First-principles data

## double perovskite Sr2MgUO6
r2SCAN shifted to the HSE06 gap results
long-wavelength refractive index: 1.94
electronic contribution to the dielectric constant: 3.78
n(589 nm): 1.98
long-wavelength birefringence: 0.013
double refraction for 589 nm light: 0.014
Abbe's number: 34

## orthorhombic RbAgThS3 in Cmcm, no. 63
r2SCAN+rVV10 shifted to the HSE06 gap results
long-wavelength refractive index: 2.30
electronic contribution to the dielectric constant: 5.28
n(589 nm): 2.42
long-wavelength birefringence: 0.184
double refraction for 589 nm light: 0.225
Abbe's number: 14

## BaSnO3 in R-3
r2SCAN shifted to the HSE06 gap results
long-wavelength refractive index: 1.89
electronic contribution to the dielectric constant: 3.58
n(589 nm): 1.92
long-wavelength birefringence: 0.022
double refraction for 589 nm light: 0.023
Abbe's number: 38
measured: BaSnO3 (Pm-3m): refractive index = 1.92 (single crystal, at 1800 nm, melt-grown); BaSnO3 (cubic perovskite, Pm-3m): electronic permittivity = 4.3 (single crystal, 300 K, spectroscopic ellipsometry)

## rhombohedral Na8OBr3Cl3 in R-3m, no. 166
r2SCAN+rVV10 shifted to the HSE06 gap results
long-wavelength refractive index: 1.57
electronic contribution to the dielectric constant: 2.47
n(589 nm): 1.59
long-wavelength birefringence: 0.004
double refraction for 589 nm light: 0.005
Abbe's number: 37

## triclinic C20H16Br2 in P-1, no. 2
r2SCAN+rVV10 shifted to the HSE06 gap results
long-wavelength refractive index: 1.88
electronic contribution to the dielectric constant: 3.54
n(589 nm): 1.95
long-wavelength birefringence: 0.353
double refraction for 589 nm light: 0.421
Abbe's number: 17

## monoclinic K2LiCeCl6 in P21/c, no. 14
r2SCAN+U shifted to the HSE06 gap results
long-wavelength refractive index: 1.59
electronic contribution to the dielectric constant: 2.54
n(589 nm): 1.61
long-wavelength birefringence: 0.004
double refraction for 589 nm light: 0.004
Abbe's number: 61

## triclinic AlB12H12 in P-1, no. 2
r2SCAN+rVV10 shifted to the HSE06 gap results
long-wavelength refractive index: 1.98
electronic contribution to the dielectric constant: 3.90
n(589 nm): 2.17
long-wavelength birefringence: 0.130
double refraction for 589 nm light: 0.386
direct absorption onset at α = 1 μm⁻¹: 2.12 eV

## monoclinic AsSeI in P21/c, no. 14
r2SCAN+rVV10 shifted to the HSE06 gap results
long-wavelength refractive index: 3.05
electronic contribution to the dielectric constant: 9.33
n(589 nm): 3.68
long-wavelength birefringence: 0.546
double refraction for 589 nm light: 1.119
direct absorption onset at α = 1 μm⁻¹: 2.15 eV

## monoclinic CeTe4Br6 in C2/m, no. 12
r2SCAN+rVV10 shifted to the HSE06 gap results
long-wavelength refractive index: 2.78
electronic contribution to the dielectric constant: 7.73
n(589 nm): 2.41
long-wavelength birefringence: 0.954
double refraction for 589 nm light: 0.423
direct absorption onset at α = 1 μm⁻¹: 1.27 eV

## monoclinic Cs2Ho2PaS6 in C2/m, no. 12
r2SCAN+rVV10 shifted to the HSE06 gap results
long-wavelength refractive index: 2.10
electronic contribution to the dielectric constant: 4.41
n(589 nm): 2.34
long-wavelength birefringence: 0.140
double refraction for 589 nm light: 0.386
direct absorption onset at α = 1 μm⁻¹: 1.98 eV

## RbNpF6 in R-3
r2SCAN shifted to the HSE06 gap results
long-wavelength refractive index: 1.54
electronic contribution to the dielectric constant: 2.38
n(589 nm): 1.56
long-wavelength birefringence: 0.030
double refraction for 589 nm light: 0.031
Abbe's number: 56

## monoclinic KCdAuS2 in P2/c, no. 13
r2SCAN+rVV10 shifted to the HSE06 gap results
long-wavelength refractive index: 2.27
electronic contribution to the dielectric constant: 5.14
n(589 nm): 2.38
long-wavelength birefringence: 0.031
double refraction for 589 nm light: 0.028
Abbe's number: 14

## monoclinic SrCr3(P2O7)2 in P21/c, no. 14
r2SCAN+U shifted to the HSE06 gap results
long-wavelength refractive index: 1.66
electronic contribution to the dielectric constant: 2.74
n(589 nm): 1.67
long-wavelength birefringence: 0.022
double refraction for 589 nm light: 0.022
Abbe's number: 66

## monoclinic Y3CuSe6 in P21/m, no. 11
r2SCAN shifted to the HSE06 gap results
long-wavelength refractive index: 3.33
electronic contribution to the dielectric constant: 11.1
long-wavelength birefringence: 1.498
double refraction for 589 nm light: 0.207
direct absorption onset at α = 1 μm⁻¹: 1.56 eV

## rhombohedral LiPb(CO3)2 in R-3, no. 148
r2SCAN shifted to the HSE06 gap results
long-wavelength refractive index: 2.27
electronic contribution to the dielectric constant: 5.14
n(589 nm): 2.58
long-wavelength birefringence: 0.474

## orthorhombic Al2Te2Se in Imm2, no. 44
r2SCAN+rVV10 shifted to the HSE06 gap results
long-wavelength refractive index: 2.55
electronic contribution to the dielectric constant: 6.52
n(589 nm): 2.74
long-wavelength birefringence: 0.016
double refraction for 589 nm light: 0.019
direct absorption onset at α = 1 μm⁻¹: 3.04 eV

## rhombohedral Gd3BiSn4O14 in R-3m, no. 166
r2SCAN shifted to the HSE06 gap results
long-wavelength refractive index: 2.04
electronic contribution to the dielectric constant: 4.18
n(589 nm): 2.09
long-wavelength birefringence: 0.011
double refraction for 589 nm light: 0.013
Abbe's number: 34

## orthorhombic Rb4BaSi3O9 in Ama2, no. 40
r2SCAN shifted to the HSE06 gap results
long-wavelength refractive index: 1.62
electronic contribution to the dielectric constant: 2.62
n(589 nm): 1.63
long-wavelength birefringence: 0.004
double refraction for 589 nm light: 0.004
Abbe's number: 65

## monoclinic NaCuScCl5 in C2/c, no. 15
r2SCAN shifted to the HSE06 gap results
long-wavelength refractive index: 1.84
electronic contribution to the dielectric constant: 3.38
n(589 nm): 1.91
long-wavelength birefringence: 0.084
double refraction for 589 nm light: 0.118
Abbe's number: 13

## triclinic C12H13BF2O4 in P-1, no. 2
r2SCAN+rVV10 shifted to the HSE06 gap results
long-wavelength refractive index: 1.76
electronic contribution to the dielectric constant: 3.11
n(589 nm): 1.86
long-wavelength birefringence: 0.559
double refraction for 589 nm light: 0.742
direct absorption onset at α = 1 μm⁻¹: 3.52 eV

## orthorhombic LaGe3N5 in P212121, no. 19
r2SCAN shifted to the HSE06 gap results
long-wavelength refractive index: 2.26
electronic contribution to the dielectric constant: 5.13
n(589 nm): 2.33
long-wavelength birefringence: 0.019
double refraction for 589 nm light: 0.019
Abbe's number: 26

## cubic Cs4SrCd3F12 in Im-3m, no. 229
r2SCAN shifted to the HSE06 gap results
long-wavelength refractive index: 1.54
electronic contribution to the dielectric constant: 2.38
n(589 nm): 1.55
Abbe's number: 76
direct absorption onset at α = 1 μm⁻¹: 7.17 eV
calculated onset energy in excess of the band gap Eg: 1.14 eV

## orthorhombic Ba2BeAs2 in Ibam, no. 72
r2SCAN+rVV10 shifted to the HSE06 gap results
long-wavelength refractive index: 2.99
electronic contribution to the dielectric constant: 8.94
n(589 nm): 3.57
long-wavelength birefringence: 0.266
double refraction for 589 nm light: 0.151
direct absorption onset at α = 1 μm⁻¹: 1.17 eV

## SrVN2 in P21/c
r2SCAN shifted to the HSE06 gap results
long-wavelength refractive index: 3.10
electronic contribution to the dielectric constant: 9.63
n(589 nm): 2.85
long-wavelength birefringence: 0.794
double refraction for 589 nm light: 2.096
direct absorption onset at α = 1 μm⁻¹: 1.48 eV